Computed values

YHfSn (Pnma) by r2SCAN -> shear modulus μ 46 GPa, modulus of elasticity in tension 117 GPa
layered Li2MnO3 (C2/m) by BLYP -> maximum atom-resolved spin moment 2.329 μ_B; vs expt.: ordered moment 2.296 μB (single crystal, for Mn, 10 K, single-crystal neutron diffraction)
Cs$_2$Ag$_2$ZrTe$_4$ (C222) by r2SCAN -> net spin moment 0.00 μB per atom
Sr$_2$SiP$_4$ (I$\bar{4}$2d) by r2SCAN+rVV10 -> hole effective mass in the heaviest direction 2.60 mₑ, energy separation to the next band at the valence band maximum 0.61 eV, minimum interband spacing to the next-higher band over near-edge electron states 0.25 eV, smallest separation ΔE$_{min}$ to the next band for near-edge hole states 0.46 eV, N$_v$*K* (electrons) 4.2
Co$_9$O (P$\bar{3}$m1) by PBE -> V/N 11.1 Å³ per atom
BeCN$_2$ (P6$_3$mc) by r2SCAN+rVV10 -> net spin moment 0.00 μB per atom
ordered BSe$_{0.2}$S$_{0.8}$ (P$\bar{1}$) by DD-r2SCANH with spin-orbit coupling -> calculated band gap 3.60 eV
Zr2SnO5 (P21/c) by r2SCAN with independent particles and HSE06's gap, at 589 nm -> birefringence Δn at 589 nm for a photon energy below the direct gap 0.088, sub-direct-gap refractive index n(589 nm) 2.27
C15 HfZn$_2$ (Fd$\bar{3}$m) by PET-OMat-S (machine-learned potential) -> formation energy from the elements -0.22 eV atom⁻¹
TlAg2(CN)3 (Cm) by r2SCAN -> net spin moment 0.00 μB per atom
Be-doped diamond (C) grown at 1600 °C with a dopant concentration of 10^18.5 cm⁻³ by r2SCAN -> log10 dopant solubility [cm^-3] 12.06, dopant chemical potential relative to saturation 3.23 eV
Al2AsSb (P-4m2) by PBEsol+SOC -> V/N 26.0 Å³ per atom
CoMn$_2$O$_5$(OH) (P2$_1$) by r2SCAN+rVV10 -> site magnetic moment (max.) 2.38 μ_B, magnetic polarization J 0.00 T, energy advantage of parallel spin alignment over the best alternative arrangement -35 meV per magnetic atom
Hf3AlB8 (P6/mmm) by PET-OMAD-S (machine-learned potential) -> C$_{44}$ 169.6 GPa, maximum zone-centre phonon frequency ω$_{max}$ of the modelled cell 851.9 cm^-1, excess enthalpy over a mechanical mixture of P6/mmm HfB$_2$ and P6/mmm AlB$_2$ 25.13 meV/atom, polycrystalline Poisson's ratio ν (Hill average) 0.190, longitudinal sound speed in the polycrystalline material 7.009 km s⁻¹, isotropic aggregate V$_S$ 4.338 km s⁻¹
ordered In$_{0.25}$Al$_{0.75}$As (R3m) by GFN1-xTB (tight binding) -> V/N 22.7 Å³ per atom
LaYSe3 (P3m1) by PBEsol -> hole effective mass m$_h$* harmonically averaged over directions 0.302 mₑ, polycrystalline shear modulus in the Voigt-Reuss-Hill approximation 14.39 GPa, Young's modulus (Voigt–Reuss–Hill average) 39.77 GPa, C$_{11}$ 82.99 GPa, C$_{12}$ 57.87 GPa